r²SCAN shifted to the HSE06 gap gives Cs3Ca2PaO6 in C2/m a refractive index extrapolated to infinite wavelength of 1.89, a high-frequency dielectric constant ε∞ of 3.56, a RI at 589 nm of 1.92, an optical birefringence (λ → ∞) of 0.029, a birefringence Δn at 589 nm of 0.029 and an Abbe number of 38.

r²SCAN shifted to the HSE06 gap gives Cu2HfSeS2 in C2/m, monoclinic a refractive index extrapolated to infinite wavelength of 2.94, a high-frequency dielectric constant ε∞ of 8.64, a RI at 589 nm of 3.44, an optical birefringence (λ → ∞) of 0.068, a birefringence Δn at 589 nm of 0.329 and a threshold energy for direct absorption of 1 per micrometer of 1.78 eV.

r²SCAN shifted to the HSE06 gap+SOC gives Cs2HgPo in Fm-3m, cubic a refractive index extrapolated to infinite wavelength of 2.66, a high-frequency dielectric constant ε∞ of 7.06, a RI at 589 nm of 3.50, a threshold energy for direct absorption of 1 per micrometer of 1.86 eV, a calculated absorption onset relative to the band gap of 0.16 eV and a threshold energy for direct absorption of 10 per micrometer of 1.89 eV.

r²SCAN+U+rVV10 shifted to the HSE06 gap predicts that BaHgMnBr4 in P21/m, monoclinic has a refractive index extrapolated to infinite wavelength of 1.96, a high-frequency dielectric constant ε∞ of 3.83, a RI at 589 nm of 2.03, an optical birefringence (λ → ∞) of 0.106, a birefringence Δn at 589 nm of 0.140 and an Abbe number of 18.

r²SCAN+rVV10 shifted to the HSE06 gap predicts that Hg3Te2Cl2 in I213, cubic has a refractive index extrapolated to infinite wavelength of 2.63, a high-frequency dielectric constant ε∞ of 6.91, a RI at 589 nm of 2.88, an Abbe number of 7.5, a threshold energy for direct absorption of 1 per micrometer of 2.94 eV and a calculated absorption onset relative to the band gap of 0.16 eV. When it is measured, the refractive index is 2.68 (at 700 nm, measured dispersion).

r²SCAN+rVV10 shifted to the HSE06 gap gives Rb3Sr2USe6 in C2/m, monoclinic a refractive index extrapolated to infinite wavelength of 2.17, a high-frequency dielectric constant ε∞ of 4.72, a RI at 589 nm of 2.34, an optical birefringence (λ → ∞) of 0.063, a birefringence Δn at 589 nm of 0.102 and a threshold energy for direct absorption of 1 per micrometer of 2.59 eV.

r²SCAN shifted to the HSE06 gap gives ErSbO4 in P21/c, monoclinic a refractive index extrapolated to infinite wavelength of 1.94, a high-frequency dielectric constant ε∞ of 3.75, a RI at 589 nm of 1.97, an optical birefringence (λ → ∞) of 0.044, a birefringence Δn at 589 nm of 0.045 and an Abbe number of 41.

r²SCAN shifted to the HSE06 gap gives SrGe2O5 in C2/c, monoclinic a refractive index extrapolated to infinite wavelength of 1.83, a high-frequency dielectric constant ε∞ of 3.36, a RI at 589 nm of 1.86, an optical birefringence (λ → ∞) of 0.035, a birefringence Δn at 589 nm of 0.037 and an Abbe number of 47.

r²SCAN shifted to the HSE06 gap gives Ba2(BO3)Cl in P-3m1 a refractive index extrapolated to infinite wavelength of 1.72, a high-frequency dielectric constant ε∞ of 2.94, a RI at 589 nm of 1.74, an optical birefringence (λ → ∞) of 0.031, a birefringence Δn at 589 nm of 0.034 and an Abbe number of 50.

r²SCAN+rVV10 shifted to the HSE06 gap predicts that BaLaAuSe2S in Cmcm, orthorhombic has a refractive index extrapolated to infinite wavelength of 2.64, a high-frequency dielectric constant ε∞ of 6.99, a RI at 589 nm of 2.90, an optical birefringence (λ → ∞) of 0.052, a birefringence Δn at 589 nm of 0.078 and a threshold energy for direct absorption of 1 per micrometer of 2.45 eV.

r²SCAN+rVV10 shifted to the HSE06 gap gives C22H28I2N4Ni in P-1, triclinic a refractive index extrapolated to infinite wavelength of 1.75, a high-frequency dielectric constant ε∞ of 3.06, a RI at 589 nm of 1.79, an optical birefringence (λ → ∞) of 0.178, a birefringence Δn at 589 nm of 0.191 and an Abbe number of 30.

r²SCAN+U shifted to the HSE06 gap predicts that Co2FePaO6 in R3 has a refractive index extrapolated to infinite wavelength of 2.22, a high-frequency dielectric constant ε∞ of 4.93, a RI at 589 nm of 2.32, an optical birefringence (λ → ∞) of 0.034, a birefringence Δn at 589 nm of 0.036 and an Abbe number of 14.